{"compound": "tetragonal InAlP2", "space_group": "I-42d", "system": "In-site vacancy", "method": "r2SCAN with HSE06 band edges", "remark": "further charges may be stable", "emission bandwidth at 300 K for hole capture by a center of charge -2 [eV]": 0.26}
{"compound": "RbNaCdTe2", "space_group": "I-4m2", "method": "r2SCAN+rVV10 shifted to the HSE06 gap", "computed excess of the optical onset over the energy gap [eV]": 0.09, "optical absorption edge at 10 μm⁻¹ (direct transitions only) [eV]": 2.87, "absorption coefficient at 589 nm from direct transitions [per μm]": 1.7, "ideal solar cell efficiency for a 0.5 μm thick absorber with direct absorption only [%]": 22.4}
{"compound": "cubic Ti8CN", "space_group": "Fm-3m", "method": "HISS", "speed of sound (longitudinal, polycrystalline) [km s⁻¹]": 7.703, "S-wave velocity of the polycrystalline material [km s⁻¹]": 3.979, "elastic-constant Debye temperature TD [K]": 544.3}
{"compound": "monoclinic Hf4NiAuP2", "space_group": "Pm", "method": "r2SCAN", "R(450 nm) [%]": 42, "R(550 nm) [%]": 41, "R(633 nm) [%]": 44, "R(650 nm) [%]": 44}
{"compound": "Al4SnO7", "space_group": "Pmn21", "system": "Cl on O's site, site 4b at 0.15 0.2 0.66", "method": "r2SCAN with HSE06 band edges", "remark": "further charges may be stable", "emission bandwidth at 300 K for hole capture by a center of charge 0 [eV]": 0.74}
{"compound": "tetragonal MgSc2Pd3", "space_group": "P4/mmm", "system": "uniaxially strained by +1.2% along [110]", "method": "HSE06", "computed Eg [eV]": 0.0}
{"compound": "cubic TiW", "space_group": "Fd-3m", "method": "r2SCAN", "mean coefficient of linear thermal expansion at 100 K [ppm/K]": 3.1, "mean coefficient of linear thermal expansion at 200 K [ppm/K]": 4.3, "mean coefficient of linear thermal expansion at 300 K [ppm/K]": 4.6, "mean coefficient of linear thermal expansion at 400 K [ppm/K]": 4.6, "mean coefficient of linear thermal expansion at 500 K [ppm/K]": 4.6, "mean coefficient of linear thermal expansion at 700 K [ppm/K]": 4.6}
{"compound": "monoclinic CsBa2YBr8", "space_group": "P2/m", "method": "HSE06", "computed Eg [eV]": 4.8}
{"compound": "Ba3Au3Ga", "space_group": "C2/m", "method": "r2SCAN", "elastic modulus c46 [GPa]": 1.9}
{"compound": "hexagonal tungsten monocarbide", "system": "uniaxially strained by +2.4% along [0001]", "experiment": "unstrained WC (P-6m2): volume 10.38 Å³/atom (diffraction)", "method": "r2SCAN", "V/N [Å^3/atom]": 11}
{"compound": "orthorhombic Ir6Zn3ZrAl2", "space_group": "Immm", "system": "ε_biax = +0.75% in the (100) plane", "method": "r2SCAN", "largest Zr–ligand distance in the first coordination shell [Å]": 3.078, "strain along the (100) plane normal [%]": -0.613}
{"compound": "Al3Ni2", "space_group": "Immm", "system": "-2% biaxial strain in the (100) plane", "experiment": "unstrained Al3Ni2 (hexagonal, P-3m1): density 4.76 g/cm³", "method": "r2SCAN", "lattice constant a [Å]": 2.857, "b-axis lattice constant [Å]": 3.560, "lattice constant c [Å]": 12.53, "density ρ [g/cm³]": 5.169, "⟨dNN⟩ [Å]": 2.379, "shortest Al–X distance (X in the first shell) [Å]": 2.376}